Compound & Symmetry & Case & Functional & Remark & Result & lab value \\
\hline
trigonal AlC2V & P3m1 & - & PET-OMat-S (machine-learned potential) & - & wavenumber of the lowest-lying optical phonon at the Brillouin zone centre (negative if imaginary) 226.1 cm⁻¹ & - \\
orthorhombic Al4NiPtSr2 & Amm2 & - & r2SCAN meta-GGA & - & mean Sr Bader volume 20.4 Å³; mean Ni Bader volume 29.2 Å³; mean Pt Bader volume 38.6 Å³; mean Al Bader volume 16.1 Å³ & - \\
NiIrF6 & R-3 & at 300 K & r2SCAN+U & - & κ_lat 11 W m-1 K-1; isotopically pure κph 11 W m-1 K-1; lattice thermal conductivity at a grain size of 100 nm 7.3 W m-1 K-1; phonon thermal diffusivity Dph 3.8 mm²/s; heat capacity at constant volume (Cv) 2.81 MJ/(m³ K); anharmonic linewidth/frequency (heat-capacity-weighted, %) 2.6 & - \\
Zr3IrPd & Cmcm & - & r2SCAN meta-GGA & - & real part of the dielectric function at 633 nm -7.2; ε″(633 nm) 20 & - \\
tetragonal Al4PdPt3Sr2 & P-4m2 & - & PBEsol + spin-orbit coupling & - & SC gap 0.034 meV; London penetration length 57 nm; SC coherence length (ξ) 2200 nm; renormalized Sommerfeld coefficient γ0(1 + λep) 17 mJ/(K² mol of formula units); total DOS at the Fermi level (both spins) 0.50 per eV per atom; plasma frequency 4.1 eV & - \\
triclinic (C4H4N2)(C2I2F4) & P-1 & - & r2SCAN+rVV10 & - & elastic tensor component C24 -7.7 GPa; elastic tensor component C25 -7.5 GPa; elastic tensor component C26 9.2 GPa; elastic tensor component C34 -1.7 GPa; elastic tensor component C35 -1.0 GPa; elastic tensor component C36 3.8 GPa & - \\
tetragonal FeNiP2Y & I-4m2 & - & r2SCAN + spin-orbit coupling & - & spin-only saturation magnetization μ₀M_s 0.30 T & - \\
monoclinic As2PSSr6 & P2_1/c & - & r2SCAN+rVV10 & - & cell volume per atom 33 Å³ per atom & - \\
tetragonal BaMg12 & I4/mmm & - & r2SCAN meta-GGA & - & smallest magnesium–magnesium separation d_min 2.97 Å; Ba–Mg nearest-neighbor distance 3.77 Å & - \\
rhombohedral Al2NP & R3m & - & HSE06 hybrid DFT & - & θD from elastic constants 657.7 K & - \\
orthorhombic InS6Sm3 & Pnnm & - & r2SCAN shifted to the HSE06 gap & - & n(0) 2.67; high-frequency relative permittivity 7.11; refractive index at 589 nm 2.91; long-wavelength refractive-index anisotropy 0.068; birefringence at 589 nm 0.137; optical absorption edge at 1 μm⁻¹ (direct transitions only) 2.33 eV & - \\
orthorhombic PtSc & Pnma & - & r2SCAN meta-GGA & - & bulk elastic modulus 130 GPa & - \\
tetragonal Al2BaGa2 & P4/nmm & - & r2SCAN meta-GGA & - & interband ε2 at 3 eV 19; interband ε2 at 5 eV 4.8 & - \\
orthorhombic AsInO4 & Cmcm & - & r2SCAN meta-GGA & - & cell volume per atom 13 Å³ per atom & - \\
monoclinic GaIrMnO6 & C2/c & absolute temperature 600 K & r2SCAN+U & - & median MFP of heat-carrying phonons 23 nm; median velocity of the phonons responsible for heat conduction 3.1 km s⁻¹; median τph (heat carriers) 6.6 ps & - \\
DyIrSi3 & I4mm & - & r2SCAN + spin-orbit coupling & The undoped crystal's own electrons and holes change the coefficient by 10 μV/K or more up to 10²¹ per cm³ at 300 K, up to 10²¹ at 600 K and up to 10²¹ at 900 K, and the second set's often at heavier doping and lower temperature too. Those values hang on the overlap, and on giving electrons and holes the same relaxation time. In the DFT code and without spin-orbit coupling, HSE06 gives these bands no gap & intrinsic carrier density at 300 K 3.4e+21 per cm³; intrinsic carrier density at 600 K 3.4e+21 per cm³; intrinsic carrier density at 900 K 3.5e+21 per cm³ & - \\
tetragonal Ga2Rh2Y & P4/nmm & - & r2SCAN meta-GGA & - & CIE 1976 lightness 79; redness (a*) 0.00; b* coordinate in CIELAB colour space -1; colour coordinate C* (CIELAB) 1 & - \\
tetragonal Be7HgTe10Zn2 & P-4m2 & - & r2SCAN+rVV10 & - & calculated density 5.61 g/cc; decomposition energy ΔEd (compound minus competing phases) 27 meV per atom; E_coh 3.22 eV/atom & - \\
ZrSi2 & P6222 & - & PET-OMAD-S (machine-learned potential) & - & cell volume per atom 16 Å³ per atom & ZrSi2 (Cmcm): volume = 16.71 Å³/atom (diffraction) \\
orthorhombic PtSSi & Pca2_1 & - & r2SCAN meta-GGA & - & αe 0.163; polaron binding energy E_pol (electron) 7.4 meV; polaron-renormalized electron effective mass 0.29 m0; Frohlich coupling strength for holes 0.209; Eb (hole polaron) 9.5 meV; hole effective mass including the polaron correction 0.43 m0 & - \\
Pb2CoSbO6 & Fm-3m & - & r2SCAN meta-GGA & - & mean Sb-site bond distance (CN = 6) 1.980 Å & - \\
rhombohedral Al3CoW2 & R-3m & - & r2SCAN meta-GGA & - & a-axis length 4.981 Å; lattice parameter c 11.34 Å; calculated density 10.38 g/cc; mean distance to the closest neighbouring atom 2.483 Å; min. W–1NN distance 2.701 Å; longest W–neighbour distance in the first coordination sphere 3.071 Å & - \\
orthorhombic Ba2IrO5 & Pnma & (0 0 1) face & r2SCAN meta-GGA & - & valence band maximum below the vacuum level 3.4 eV & - \\
P-6m2 LiPd (10-10)/P-3m1 La2O3 (01-11) & - & - & r2SCAN+rVV10 with HSE06 band edges & this method failed a lab check: a barrier's change between two metals on one substrate & Schottky barrier to the conduction band 2.52 eV; Schottky barrier to the valence band 2.76 eV & - \\